cubic silver (space group Fm-3m, No. 225), (001) biaxial strain, ε_∥ = +1.5%, ε_⊥ = 0 | PBEsol+SOC (remark: doubtful) | density of states within about 0.2 eV of the Fermi energy 0.275 states/eV per atom
O3-NaTiO2 | PBEsol | density of states within about 0.2 eV of the Fermi energy 0.473 states/eV per atom | ⟨v_F⟩ 3.281 10⁵ m/s | isotropically averaged Drude plasma energy 3.876 eV | Drude ħω_p (ab-plane component) 4.702 eV | Drude ħω_p (c-axis component) 0.923 eV | direction-averaged resistivity scaling figure of merit (ρ_0λ) 12.16 10⁻¹⁶ Ω m²
cubic ZrW2 (space group Fd-3m, No. 227) | PBE+rVV10L | density of states within about 0.2 eV of the Fermi energy 0.466 states/eV per atom
PtRu3 (space group Pmmm), on the lattice of PtCu3 | PBEsol+SOC | density of states within about 0.2 eV of the Fermi energy 0.881 states/eV per atom | ⟨v_F⟩ 5.216 10⁵ m/s
Sn2Si3C2Ge3 (space group R3m), (11-20) surface, 5.6 Å film | vdW-DF-C09 | density of states within about 0.2 eV of the Fermi energy 0.300 states/eV per atom
L12 Pt3Cu | PBE (remark: doubtful) | density of states within about 0.2 eV of the Fermi energy 0.868 states/eV per atom
tetragonal NbTa2VC4 (space group P4/mmm, No. 123), lattice parameters set to HfTa2VC4 values | SCAN | density of states within about 0.2 eV of the Fermi energy 0.454 states/eV per atom
vanadium ditelluride, isolated sheet, two monolayers stacked with a 180° twist, tellurium above vanadium | WC (remark: doubtful) | density of states within about 0.2 eV of the Fermi energy 0.287 states/eV per atom | spin polarisation near the Fermi level -21.80 %
rhombohedral HfZrC2 (space group R-3m, No. 166) | r2SCAN | density of states within about 0.2 eV of the Fermi energy 0.127 states/eV per atom | isotropically averaged Drude plasma energy 3.448 eV | Drude ħω_p (ab-plane component) 3.427 eV | Drude ħω_p (c-axis component) 3.488 eV | direction-averaged resistivity scaling figure of merit (ρ_0λ) 29.60 10⁻¹⁶ Ω m² | bulk resistivity × MFP, basal plane 29.93 10⁻¹⁶ Ω m²
beta-tin, under 3 GPa | LDA+SOC | density of states within about 0.2 eV of the Fermi energy 0.439 states/eV per atom | ⟨v_F⟩ 12.91 10⁵ m/s
B19 MoIr | revTPSS (remark: doubtful: the average over energy may be far from the value at the Fermi level itself, and can even change the other way) | density of states within about 0.2 eV of the Fermi energy 0.666 states/eV per atom
tetragonal lanthanum disilicide (space group I4/mmm, No. 139) | r2SCAN | density of states within about 0.2 eV of the Fermi energy 0.399 states/eV per atom | ⟨v_F⟩ 7.531 10⁵ m/s
alpha-hafnium, (0001) biaxial strain, ε = -1% | PBEsol | density of states within about 0.2 eV of the Fermi energy 0.813 states/eV per atom | ⟨v_F⟩ 3.845 10⁵ m/s | isotropically averaged Drude plasma energy 4.198 eV | Drude ħω_p (ab-plane component) 4.067 eV | Drude ħω_p (c-axis component) 4.449 eV | direction-averaged resistivity scaling figure of merit (ρ_0λ) 13.72 10⁻¹⁶ Ω m²
hcp Li (space group P63/mmc), +1.5% uniaxial strain along [0001] | PBEsol | density of states within about 0.2 eV of the Fermi energy 0.491 states/eV per atom | ⟨v_F⟩ 7.733 10⁵ m/s | isotropically averaged Drude plasma energy 6.516 eV | Drude ħω_p (ab-plane component) 6.560 eV | Drude ħω_p (c-axis component) 6.427 eV | direction-averaged resistivity scaling figure of merit (ρ_0λ) 9.621 10⁻¹⁶ Ω m²; vs lab value: unstrained Li (Im-3m): plasma energy = 6.4 eV (Drude fit to optical data)
Pd (space group Fm-3m), -3% biaxial strain in the (001) plane | r2SCAN | density of states within about 0.2 eV of the Fermi energy 1.931 states/eV per atom | ⟨v_F⟩ 3.090 10⁵ m/s | isotropically averaged Drude plasma energy 7.511 eV | Drude ħω_p (ab-plane component) 7.621 eV | Drude ħω_p (c-axis component) 7.285 eV | direction-averaged resistivity scaling figure of merit (ρ_0λ) 4.199 10⁻¹⁶ Ω m²; vs lab value: unstrained Pd (Fm-3m): plasma energy = 5.46 eV (Drude fit by eye to infrared optical constants), plasma energy = 6.5 eV (crystalline, Drude range up to 0.16 eV, damping 0.16 eV, optical), plasma energy = 5.67 eV (from infrared Drude fit, optical)
tetragonal AgCuAu (space group I4mm, No. 107) | MS2 | density of states within about 0.2 eV of the Fermi energy 0.295 states/eV per atom
tetragonal TaNbAg2 (space group P4/mmm, No. 123) | PBEsol (remark: doubtful) | density of states within about 0.2 eV of the Fermi energy 0.917 states/eV per atom
rhombohedral ZrVC2 (space group R-3m, No. 166) | PW91 | density of states within about 0.2 eV of the Fermi energy 0.438 states/eV per atom | ⟨v_F⟩ 4.046 10⁵ m/s
rhombohedral ZrVN2 (space group R-3m, No. 166) | PBEsol | density of states within about 0.2 eV of the Fermi energy 0.484 states/eV per atom | ⟨v_F⟩ 4.467 10⁵ m/s | Voigt–Reuss–Hill shear modulus 165.1 GPa | Young's modulus E in the Hill approximation 416.1 GPa | elastic stiffness c11 484.8 GPa | elastic stiffness c12 165.6 GPa
CsCl-type YZn | PBE | density of states within about 0.2 eV of the Fermi energy 1.134 states/eV per atom | ⟨v_F⟩ 2.942 10⁵ m/s
cubic scandium monosulfide (space group Fm-3m, No. 225), lattice parameters set to YS values | LDA | density of states within about 0.2 eV of the Fermi energy 0.650 states/eV per atom | ⟨v_F⟩ 6.198 10⁵ m/s | isotropically averaged Drude plasma energy 5.857 eV | direction-averaged resistivity scaling figure of merit (ρ_0λ) 9.395 10⁻¹⁶ Ω m²
hexagonal ZrTaC2 (space group P-6m2, No. 187) | PBEsol | density of states within about 0.2 eV of the Fermi energy 0.513 states/eV per atom | ⟨v_F⟩ 4.378 10⁵ m/s | isotropically averaged Drude plasma energy 5.449 eV | Drude ħω_p (ab-plane component) 5.010 eV | Drude ħω_p (c-axis component) 6.233 eV | direction-averaged resistivity scaling figure of merit (ρ_0λ) 8.948 10⁻¹⁶ Ω m²
hcp rhenium (space group P6_3/mmc, No. 194) | PBE | density of states within about 0.2 eV of the Fermi energy 0.857 states/eV per atom | ⟨v_F⟩ 5.581 10⁵ m/s
cubic NaAg2 (space group Fd-3m, No. 227) | LDA (VWN) | density of states within about 0.2 eV of the Fermi energy 0.269 states/eV per atom